DFT results

TaW$_3$B$_4$ [#25]; HSE; calculated band gap E$_g$: 0.00 eV
YTeCl [#59]; HSE; calculated band gap E$_g$: 1.88 eV
Ti$_2$OsRu$_3$Si$_2$ [#224]; HSE; calculated band gap E$_g$: 0.78 eV
gamma-P$_3$N$_5$ [#44], [100] axis strained uniaxially by -2%; DD-r²SCANH; calculated band gap E$_g$: 4.85 eV; vs measured: P3N5 (amorphous): optical gap 5.1 eV (film, approximate value)
TaIrCuAl [F-43m]; HSE; calculated band gap E$_g$: 0.74 eV
TaNbI6Br2 [C2], -1.5% uniaxial strain along [010]; GLLB-SC; calculated band gap E$_g$: 0.44 eV
Li$_2$CuNpS$_4$ [#10]; r²SCAN; calculated band gap E$_g$: 0.00 eV
Ba$_3$CaLa$_2$Cu$_6$O$_{13}$ [#8]; r²SCAN; calculated band gap E$_g$: 0.30 eV
CsHSe [#2]; HSE; calculated band gap E$_g$: 3.70 eV
CaCoGe [#129], at 9 GPa; r²SCAN; calculated band gap E$_g$: 0.00 eV
B$_4$N$_2$AsP [#6], at 4.5 GPa; HSE (remark: doubtful); calculated band gap E$_g$: 0.48 eV
Sc3B2N5 [I-4m2]; GGA-PBEsol; calculated band gap E$_g$: 0.57 eV
B20 MnGe; r²SCAN; calculated band gap E$_g$: 0.00 eV; vs measured: band gap 0 eV (a metal, no gap)
BaIr2GeB [I4mm]; r²SCAN; calculated band gap E$_g$: 0.00 eV
Rb$_2$ZnMnF$_6$ [#225]; r²SCAN+U; calculated band gap E$_g$: 3.74 eV
AgAl$_2$S$_4$ [#111], biaxial ε$_∥$ = +1.5%, (001) plane; HSE; calculated band gap E$_g$: 0.00 eV